{"compound": "orthorhombic EuF3 (europium(III) fluoride)", "space_group": "Pnma", "method": "BEEF-vdW", "ΔE_f [eV per atom]": -3.66, "observed": "formation enthalpy -1620 kJ/mol (orthorhombic)"}
{"compound": "tetragonal Mo4Cr5", "space_group": "I4/mmm", "method": "r²SCAN", "ΔE_f [eV per atom]": 0.12}
{"compound": "cubic Rb2CuSbCl6", "space_group": "Fm-3m", "method": "r2SCAN+rVV10", "ΔE_f [eV per atom]": -1.51}
{"compound": "monoclinic Yb2Ti2O5Se2", "space_group": "C2/m", "method": "r²SCAN", "ΔE_f [eV per atom]": -2.91}
{"compound": "tetragonal SrIn2", "space_group": "I4_1/amd", "method": "vdW-DF-C09", "ΔE_f [eV per atom]": -0.44}
{"compound": "ZrMo2Te6", "space_group": "P-31m", "method": "HSE06", "remark": "doubtful: it includes the strain energy of another functional's geometry", "ΔE_f [eV per atom]": -0.34}
{"compound": "triclinic C10H14DyN3O10", "space_group": "P-1", "method": "r2SCAN+rVV10", "ΔE_f [eV per atom]": -0.56}
{"compound": "rhombohedral Ga2Al3NSb4", "space_group": "R3m", "method": "SevenNet-l3i5 (machine-learned potential)", "ΔE_f [eV per atom]": -0.04}
{"compound": "orthorhombic Sr2BiTaO6", "space_group": "Amm2", "method": "GGA-PBEsol", "ΔE_f [eV per atom]": -2.49}
{"compound": "trigonal HfPd2Te3Se3", "space_group": "P3m1", "method": "WC", "remark": "doubtful: it includes the strain energy of another functional's geometry", "ΔE_f [eV per atom]": -0.53}
{"compound": "H2S", "space_group": "Pbcm", "method": "r2SCAN+rVV10", "ΔE_f [eV per atom]": -0.18}
{"compound": "orthorhombic Cs2RbOCl", "space_group": "Cmcm", "method": "r2SCAN+rVV10", "ΔE_f [eV per atom]": -1.62}
{"compound": "trigonal TiV2Si2C5", "space_group": "P3m1", "method": "GGA-PBEsol", "ΔE_f [eV per atom]": -0.01}
{"compound": "K3O", "space_group": "P63/mcm", "method": "r2SCAN+D3", "ΔE_f [eV per atom]": -0.87}
{"compound": "MgNb2O6", "space_group": "C2/c", "method": "HSE06", "ΔE_f [eV per atom]": -2.79, "observed": "MgNb2O6 (Pbcn): formation enthalpy -2576 kJ/mol, or -2.966 eV/atom (powder, DSC heat of reaction of MgO with Nb2O5)"}
{"compound": "MnIr3", "space_group": "P63/mmc", "method": "r²SCAN", "remark": "not the ground state", "ΔE_f [eV per atom]": -0.18}
{"compound": "rhombohedral Ca2Pd6ZnB", "space_group": "R-3m", "method": "r²SCAN", "ΔE_f [eV per atom]": -0.59}
{"compound": "trigonal YMn3O5", "space_group": "P3m1", "method": "r²SCAN", "ΔE_f [eV per atom]": -2.50}
{"compound": "triclinic Cr6O11", "space_group": "P-1", "method": "r2SCAN+U", "ΔE_f [eV per atom]": -2.15}
{"compound": "rhombohedral Zn2AlIn3O8", "space_group": "R-3m", "method": "r²SCAN", "ΔE_f [eV per atom]": -1.99}
{"compound": "cubic CoPd3Zn4", "space_group": "Im-3m", "system": "no spin", "method": "r²SCAN", "ΔE_f [eV per atom]": -0.38}
{"compound": "Tl3U2VS6", "space_group": "C2/m", "method": "r²SCAN", "ΔE_f [eV per atom]": -1.24}
{"compound": "orthorhombic KNaP3", "space_group": "Fmmm", "method": "r²SCAN", "ΔE_f [eV per atom]": -0.50}
{"compound": "TiRhCoGa", "space_group": "I-4m2", "method": "HSE06", "remark": "doubtful: it includes the strain energy of another functional's geometry", "ΔE_f [eV per atom]": -0.89}